First-principles data

We ran PET-OMat-S (machine-learned potential) on Sn5Ge4Si in Imm2 (at 2 GPa) (remark: without LO-TO splitting) and found that its maximum zone-center phonon frequency (no LO-TO splitting) is 330 cm^-1.
When RbNbB$_2$O$_6$ in Pmn2$_1$ is calculated with r2SCAN (remark: without LO-TO splitting), the maximum zone-center phonon frequency (no LO-TO splitting) is 1516 cm^-1.
When β-gallium monoselenide in P6$_3$/mmc is calculated with r2SCAN+rVV10 (remark: without LO-TO splitting), the maximum zone-center phonon frequency (no LO-TO splitting) is 310 cm^-1. Experiment gives it a highest zone-centre phonon of 306.4 cm⁻¹ (hexagonal layered (beta), single crystal, Raman scattering).
When V$_2$Fe intermetallic in Cmcm (cell parameters taken from Ti$_2$Fe) is calculated with r2SCAN (remark: doubtful; without LO-TO splitting), the maximum zone-center phonon frequency (no LO-TO splitting) is 270 cm^-1.
We ran rVV10 on HfSSe in P3m1 (-1% (0001) biaxial strain) (remark: without LO-TO splitting) and found that its maximum zone-center phonon frequency (no LO-TO splitting) is 312 cm^-1.
We ran r2SCAN on the chromium tantalum sulfide Cr$_3$TaS$_8$ in R$\bar{3}$m (remark: has imaginary modes; without LO-TO splitting) and found that its maximum zone-center phonon frequency (no LO-TO splitting) is 385 cm^-1.
We ran r2SCAN on BaMgPd2Cd2 in P-3m1 (on the lattice of BaMgPd2Zn2) (remark: without LO-TO splitting) and found that its maximum zone-center phonon frequency (no LO-TO splitting) is 250 cm^-1.
We ran PET-OMAD-S (machine-learned potential) on the magnesium lanthanum hafnium oxide MgLa$_2$HfO$_6$ in R$\bar{3}$ (remark: without LO-TO splitting) and found that its maximum zone-center phonon frequency (no LO-TO splitting) is 658 cm^-1.
We ran r2SCAN on WMo$_2$ intermetallic in Fmmm (cell parameters taken from NbMo$_2$) (remark: without LO-TO splitting) and found that its maximum zone-center phonon frequency (no LO-TO splitting) is 225 cm^-1.
When NiRu$_3$Cu$_8$ intermetallic in P$\bar{3}$m1 (cell parameters taken from Co$_3$NiCu$_8$) is calculated with PBEsol (remark: without LO-TO splitting), the maximum zone-center phonon frequency (no LO-TO splitting) is 327 cm^-1.
When Cr2S3Se in P3m1 (at 6 GPa) is calculated with PET-MAD-S 1.6+D3(BJ) (machine-learned potential) (remark: without LO-TO splitting), the maximum zone-center phonon frequency (no LO-TO splitting) is 535 cm^-1.
When Mg2PdO4 in Cmmm is calculated with WC (remark: without LO-TO splitting), the maximum zone-center phonon frequency (no LO-TO splitting) is 596 cm^-1.